DFT (r2SCAN) predicts that olivine LiFePO₄ (remark: in its own antiferromagnetic order) has a magnetic moment of 0.00 μB/atom. In the lab, it shows a saturation moment per atom of 0.6286 μB (orthorhombic olivine, single crystal, in a saturating field, 5 K, pulsed-field magnetization).
HSEsol predicts that Ag2 F6 Li1 (C2/c, #15) has a magnetic moment of 0.00 μB/atom.
r²SCAN+rVV10 gives Cl4 Hg1 U1 (C2/c, #15) a magnetic moment of 0.33 μB/atom.
r²SCAN+U gives KPuCl5 (C2/c) a magnetic moment of 0.57 μB/atom.
DFT (r2SCAN) predicts that Ru1 V3 Zr2 (P6₃/mmc, #194) has a magnetic moment of 0.00 μB/atom.
DFT (r2SCAN) predicts that K3OsO4(OH)2 (P21/m) has a magnetic moment of 0.08 μB/atom.
r²SCAN+rVV10 gives C₄H₁₂Cl₂FeO₄ (P2₁/c, #14) a magnetic moment of 0.00 μB/atom.
DFT (r2SCAN) gives As1 Co4 Mn2 Nb2 Sb3 (C2, #5) a magnetic moment of 0.67 μB/atom.
DFT (r2SCAN) gives Ca3 N2 (R32, #155) a magnetic moment of 0.00 μB/atom.
r²SCAN+rVV10 gives H2 Na1 O4 Sb1 (C2/m, #12) a magnetic moment of 0.00 μB/atom.
DFT (r2SCAN) predicts that Ga2 O5 Si1 (P-1, #2) has a magnetic moment of 0.00 μB/atom.
DFT (r2SCAN) predicts that Au2 Mo3 Si6 (Immm, #71) has a magnetic moment of 0.00 μB/atom.